Computed values

* Cr5Ir2Si in Pmm2: GGA-PBE volume 13 Å³/atom
* NbMoSe4 in Pmmn: PBE+D3(BJ) volume 20 Å³/atom
* Mg4Ag4SbAs3 in P-43m: GGA-PBEsol volume 21 Å³/atom
* KZn2(BO3)Cl2 in R32: r2SCAN+rVV10 volume 20 Å³/atom
* CuTaF6 in Fm-3m: r²SCAN volume 17 Å³/atom
* AcAu3 in Fm-3m: r²SCAN volume 24 Å³/atom
* CsTaSe3 in Cmc21: r²SCAN volume 32 Å³/atom
* LaCo5H3 in Amm2: r²SCAN volume 11 Å³/atom
* K4Zr3Se14 in C2/c: r2SCAN+rVV10 volume 30 Å³/atom
* rock-salt CsF in Fm-3m, -1% biaxial strain in the (001) plane: r²SCAN volume 27 Å³/atom [measured: unstrained CsF (Fm-3m): volume 27.11 Å³/atom (diffraction)]
* La2Ni6Zn11 in R32: r²SCAN volume 15 Å³/atom
* LaAuGe in P63mc, (0001)-plane biaxial strain: +1.5%: GGA-PBE volume 25 Å³/atom [measured: unstrained LaAuGe (P63mc): volume 23.45 Å³/atom (diffraction)]
* LiPtAl in F-43m: r²SCAN volume 17 Å³/atom
* rock-salt TiC in Fm-3m, at 6 GPa: PET-OMAD-S (machine-learned potential) volume 10 Å³/atom [measured: TiC (Fm-3m) at ambient pressure: volume 10.13 Å³/atom (diffraction)]
* cubic ZnSe, (001)-plane biaxial strain: -2%: r²SCAN volume 22 Å³/atom [measured: unstrained ZnSe (F-43m): volume 22.76 Å³/atom (diffraction)]
* SnSi5C6 in C2: r²SCAN volume 11 Å³/atom
* LiAg2Ge in Fm-3m: LDA volume 15 Å³/atom [measured: volume 15.82 Å³/atom (diffraction)]
* HfNb3GaC3 in P3m1: r²SCAN volume 13 Å³/atom
* Re3Se2Br5 in R3: r2SCAN+rVV10 volume 30 Å³/atom
* YMgCoH6 in F-43m: r²SCAN volume 8 Å³/atom
* Mg2Cu2BeSi in Cmcm: r²SCAN volume 13 Å³/atom
* AgCa2YSe4 in I4/mmm: r2SCAN+rVV10 volume 25 Å³/atom
* Li2NiGe in F-43m: r²SCAN volume 12 Å³/atom
* NaYCu2O4 in P4/mmm: HSE volume 12 Å³/atom
* NaHSe in R3m: r²SCAN volume 19 Å³/atom
* Ti2BC in C2/m: r²SCAN volume 11 Å³/atom
* Mn2AsF in P-6m2: r²SCAN volume 17 Å³/atom
* RbFeO2 in I-42d: r²SCAN volume 17 Å³/atom [measured: RbFeO2 (Pbca): volume 16.86 Å³/atom (298 K, diffraction)]
* KMn2O4 in C2/m: r2SCAN+U volume 14 Å³/atom
* PbCl2 in Fm-3m: HSE volume 29 Å³/atom [measured: PbCl2 (Pnma): volume 25.91 Å³/atom (diffraction)]
* Ti2AlN MAX phase: BLYP volume 14 Å³/atom
* ZnF2 in I-42d: r²SCAN volume 23 Å³/atom [measured: ZnF2 (P42/mnm): volume 11.55 Å³/atom (diffraction)]